| compound | space group | system | experiment | functional | remark | result |
|---|---|---|---|---|---|---|
| ReWSeTe3 | P3m1 | - | - | LDA | - | theoretical bandgap 0.00 eV |
| Mo4NbTa3 | P4/mmm | - | - | LDA | - | electronic density of states near the Fermi level (within about 0.2 eV) 0.654 states/eV per atom |
| NbCoSn | F-43m | - | volume 17.53 Å³/atom (diffraction) | r2SCAN | - | atomic volume 17.4 Å3/atom |
| strontium zirconate (SrZrO3) | Pnma | Zr 3d5/2 core level | - | HSE06 | - | binding energy EB (E_VBM = 0) 177.42 eV |
| RhTiBaP2 | I-4m2 | - | - | r2SCAN | - | Ba-5d N(EF) per eV per Ba atom 0.11; Ti-3d N(EF) per eV per Ti atom 0.60; Rh-4d N(EF) per eV per Rh atom 0.79; P-3p N(EF) per eV per P atom 0.19 |
| NiSi2P3 | Imm2 | - | - | r2SCAN | - | a-axis resistivity at 300 K 22 uOhm cm; b-axis resistivity at 300 K 44 uOhm cm; resistivity parallel to c at 300 K 51 uOhm cm |
| Cd2Au4Ce | I4/mmm | (110) face, Au termination above 2 Cd | - | r2SCAN | - | workfunction 4.20 eV |
| NiNa2Cl5 | P2_1/m | - | - | r²SCAN+U+rVV10 | - | ΔE_hull 137 meV per atom; ρ_calc 2.40 g/cc |
| MoHfO4 | I4_1/amd | Sb on the Mo site, 1 of 4 replaced | - | r²SCAN0 | - | theoretical energy gap between occupied and unoccupied states 1.692 eV; total spin magnetic moment of the cell 5 μ_B; maximum spin magnetic moment on a single atom 1.478 μ_B |
| TaNbSe3 | P21/m | - | - | r2SCAN | - | imaginary dielectric function ε2 (interband only) at 3 eV 10; imaginary dielectric function ε2 (interband only) at 5 eV 11 |
| GdFrS4 | P4/nbm | - | - | r²SCAN+rVV10 | - | ΔE_hull 8 meV per atom; ρ_calc 5.38 g/cc; formation energy E_f calculated with spin–orbit coupling (SOC) -1.427 eV atom⁻¹ |
| Al7Zn2Ti2 | C2/m | - | - | r2SCAN | - | density of states at the Fermi energy 0.32 per eV per atom |
| Si5Ge3O16 | P1 | - | - | SevenNet-l3i5+D3(BJ) (machine-learned potential) | - | atomic volume 12.2 Å3/atom |
| chalcopyrite copper gallium sulfide | I-42d | vacant Cu site, in the growth regime where the defect forms most readily | - | r²SCAN with HSE06 band edges | - | defect formation energy at mid-gap -0.45 eV |
| SnGe4Se2Te3 | R3m | Sb on the Se site (site 1 of 2), 1 of 8 replaced | - | HSE06 | - | substitution energy E_sub 0.84 eV |
| yttrium ruthenate pyrochlore | - | - | - | r2SCAN | - | theoretical Eg^dir 0.35 eV |
| SrPF | Cmcm | - | - | r2SCAN | - | atomic volume 19.2 Å3/atom |
| BiSnZr | P4/nmm | - | - | r²SCAN+rVV10 | - | 4d-projected electron count per Zr site in the occupied bands 3.1; Zr 4d-band center vs. EF (occupied states) -1.72 eV; 5s-projected electron count per Sn site in the occupied bands 1.3; Sn 5s-band center vs. EF (occupied states) -7.59 eV; 5p-projected electron count per Sn site in the occupied bands 2.7; 6s-projected electron count per Bi site in the occupied bands 1.7 |
| IrCaO4 | Pc | - | - | r2SCAN | - | hole effective mass along c 3.5 m_0; mh* normal to the bc plane 8.2 m_0; hole mass along the b-axis 15 m_0 |
| BaPdIn | P213 | - | - | r2SCAN | - | bulk modulus K 40 GPa |
| Ca2Pt3Sn | R-3m | - | - | r2SCAN | - | single-crystal elastic constant C11 198 GPa; single-crystal elastic constant C12 66.6 GPa; single-crystal elastic constant C13 86.6 GPa; single-crystal elastic constant C33 218 GPa; single-crystal elastic constant C44 35.6 GPa; single-crystal elastic constant C14 9.1 GPa |
| WCrO4 | Cmmm | - | - | r²SCAN+U | - | net magnetic moment μ 0.67 Bohr magnetons per atom |
| TiB | Pnma | at 600 K | - | r2SCAN | - | frequency below which phonons contribute 50% of κL 150 cm^-1; frequency below which phonons contribute 90% of κL 235 cm^-1 |
| Y7Ni16 | I-42m | - | - | r2SCAN | - | density of states at the Fermi energy 0.82 per eV per atom |
| Mn2C | P-31m | - | - | r2SCAN | - | ρ_calc 6.50 g/cc |
| ZnMoHf2 | P4/mmm | - | - | r2SCAN | - | volume-normalized absorption cross section of a small nanosphere in water (400–700 nm) 11 μm²/μm³; volume-normalized absorption cross section of a small nanosphere in water (700–1350 nm) 6.1 μm²/μm³ |
| Cu4NiSc5 | P4/mmm | - | - | r2SCAN | - | E_f -0.31 eV atom⁻¹ |
| FeCo2Ge | P4/mmm | +0.8% biaxial strain in the (001) plane | unstrained FeCo2Ge (Fm-3m): saturation moment per atom 1.498 μB (polycrystal, saturation magnetization) | TM | - | net magnetic moment μ 1.37 Bohr magnetons per atom |
| PtSbSe | Pmn2_1 | - | - | rev-vdW-DF2 | - | electronic density of states near the Fermi level (within about 0.2 eV) 0.497 states/eV per atom |
| Ag2Y2TeSe3 | Cm | free carriers (electrons) | - | HSE06 with spin–orbit coupling | - | (PF/τ)_max (300 K) 7.0 ×10¹⁰ W/(m K² s); (PF/τ)_max (600 K) 24 ×10¹⁰ W/(m K² s); (PF/τ)_max (900 K) 47 ×10¹⁰ W/(m K² s) |
| Pb3Tc/Al2O3 interface | - | - | - | r2SCAN | a learned potential made the glass; this method failed a lab check: effective work function on HfO₂ | effective work function of the metal on the dielectric 4.112 eV |
| KYMgCl6 | P-31c | - | - | r²SCAN+rVV10 | - | ΔE_hull 19 meV per atom; cohesion energy 4.13 eV atom⁻¹; ρ_calc 2.37 g/cc |